At the HSE level, Ca₈Ni₃Pt [Pm, No. 6] (-2.4% strain along [001], no Poisson relaxation) shows a density of states within about 0.4 eV of the Fermi level of 0.466 states/eV per atom. At the r²SCAN level, LaSc₃As₂P₂ [Cmm2, No. 35] (2/2 superlattice) (remark: doubtful: differences from other cells or methods may come from unequal k-meshes, smearings or other settings) shows a density of states within about 0.4 eV of the Fermi level of 0.110 states/eV per atom. At the r²SCAN level, Mo₃AlCN [P3̄m1, No. 164] (lattice parameters set to Ti₃AlCN values) shows a density of states within about 0.4 eV of the Fermi level of 0.761 states/eV per atom. According to r²SCAN, NbMoS2Se2 [Imm2] has a density of states within about 0.4 eV of the Fermi level of 0.353 states/eV per atom. According to r²SCAN, Be2Zr [Cmmm] has a density of states within about 0.4 eV of the Fermi level of 0.630 states/eV per atom. At the vdW-DF-C09 level, a Co_Cu center in Ca₂YCu₂ [P4/mbm, No. 127] (1/12 substitution) shows a density of states within about 0.4 eV of the Fermi level of 0.793 states/eV per atom. At the GGA-PBEsol level, Ta₂ZrC₃ [P4/nmm, No. 129] shows a density of states within about 0.4 eV of the Fermi level of 0.284 states/eV per atom. According to r²SCAN, a neutral Al-on-Cu antisite in Ag2CuAl2 [Imm2] (35-atom cell) has a density of states within about 0.4 eV of the Fermi level of 0.287 states/eV per atom. According to GGA-PBEsol, Ti4ZnRh [P4/nmm] (2 + 2 superlattice) has a density of states within about 0.4 eV of the Fermi level of 0.734 states/eV per atom. At the r²SCAN+SOC level, Al substituting for Sn in Sc2Pt3Sn [P-3m1] (1 in 6) shows a density of states within about 0.4 eV of the Fermi level of 0.458 states/eV per atom. According to MGGAC, ordered NbSn₀.₅Si₀.₅As [P2₁/m, No. 11] (2/2 superlattice) has a density of states within about 0.4 eV of the Fermi level of 0.268 states/eV per atom. According to HSE, Ti2CuZn3 [R-3m] has a density of states within about 0.4 eV of the Fermi level of 0.413 states/eV per atom, a spin polarisation near the Fermi level of -2.05 % and a largest spin moment on one atom of 1.278 μB. According to GGA-PBEsol, Y₅C [R3̄m, No. 166] has a density of states within about 0.4 eV of the Fermi level of 1.166 states/eV per atom. At the GGA-PBEsol level, a Fe_Ru center in Ta₆CrRu [I4/mmm, No. 139] (1/4 substitution) shows a density of states within about 0.4 eV of the Fermi level of 0.763 states/eV per atom. At the HISS level, Mn2FeIr2CoAl2 [P-4m2] (remark: doubtful: the cell's symmetry or starting geometry may have kept it from a lower structure) shows a density of states within about 0.4 eV of the Fermi level of 0.308 states/eV per atom and a spin polarisation near the Fermi level of -17.95 %. At the r²SCAN level, a neutral Ge vacancy (site 2 of 3) in La2PdCu3Ge4 [P-4m2] (30-atom cell) shows a density of states within about 0.4 eV of the Fermi level of 0.434 states/eV per atom. According to HSE, La₂NiN₂ [I4/mmm, No. 139] has a density of states within about 0.4 eV of the Fermi level of 0.175 states/eV per atom. According to r²SCAN+SOC, Nb₃Si₅C₈ [P3m1, No. 156] has a density of states within about 0.4 eV of the Fermi level of 0.326 states/eV per atom. At the r²SCAN level, a Sc_Ti center in TiRuPtAl [P4mm, No. 99] (1/8 substitution) shows a density of states within about 0.4 eV of the Fermi level of 0.440 states/eV per atom. At the GGA-PBEsol level, ordered Hf₀.₂₅Zr₀.₂₅Ti₀.₅PdCuGa [I4̄2m, No. 121] (at 2.5 GPa) shows a density of states within about 0.4 eV of the Fermi level of 0.422 states/eV per atom. At the GGA-PBEsol level, GdAl₂ [P6/mmm, No. 191] shows a density of states within about 0.4 eV of the Fermi level of 0.549 states/eV per atom, a spin polarisation near the Fermi level of -31.28 % and a largest spin moment on one atom of 6.840 μB. At the r²SCAN level, ordered NbAs₀.₁₂₅P₀.₈₇₅ [Cmm2, No. 35] (+0.8% biaxial strain parallel to (010)) shows a density of states within about 0.4 eV of the Fermi level of 0.235 states/eV per atom, an energy relative to the unstrained cell of 2.032 meV/atom and a mean in-plane stress, positive in tension of 2.460 GPa. At the HSE level, ordered Ba₀.₅Ca₁.₅Rh₃Cu [R3m, No. 160] shows a density of states within about 0.4 eV of the Fermi level of 0.616 states/eV per atom. At the LDA level, Zr₅TaC₂N₄ [P6̄m2, No. 187] shows a density of states within about 0.4 eV of the Fermi level of 0.258 states/eV per atom. At the HSE12s level, NbWCu₂Al₄ [C2, No. 5] shows a density of states within about 0.4 eV of the Fermi level of 0.437 states/eV per atom. According to HSE, Au substituting for Zn in CaPtZnAl2 [I4mm] (1 in 9) has a density of states within about 0.4 eV of the Fermi level of 0.421 states/eV per atom. At the GGA-PBEsol level, an O_S center in ZrS [P4/nmm, No. 129] (1/16 substitution) shows a density of states within about 0.4 eV of the Fermi level of 0.581 states/eV per atom. According to LDA, Ti₂HfTaC₂N₂ [C2/m, No. 12] (2/2 superlattice) has a density of states within about 0.4 eV of the Fermi level of 0.346 states/eV per atom. At the LDA level, a nanosheet of ordered PdTeSe₀.₅S₀.₅ shows a density of states within about 0.4 eV of the Fermi level of 0.458 states/eV per atom. According to r²SCAN, PtNi₃Ge₄ [Pm, No. 6] has a density of states within about 0.4 eV of the Fermi level of 0.315 states/eV per atom. At the LDA level, CrPt₃ [I4/mmm, No. 139] (two-up, two-down spin sequence) shows a density of states within about 0.4 eV of the Fermi level of 1.103 states/eV per atom, a largest spin moment on one atom of 1.988 μB and an energy relative to the parallel start of -27.80 meV per Cr atom. In experiments on CrPt3 (Pm-3m), the ordered moment is 2.88 μB (for Cr, polarized neutron diffraction). According to HSE, Co6Al5Ga3 [Pm] (Pm order with 75% unlike pairs) has a density of states within about 0.4 eV of the Fermi level of 0.457 states/eV per atom.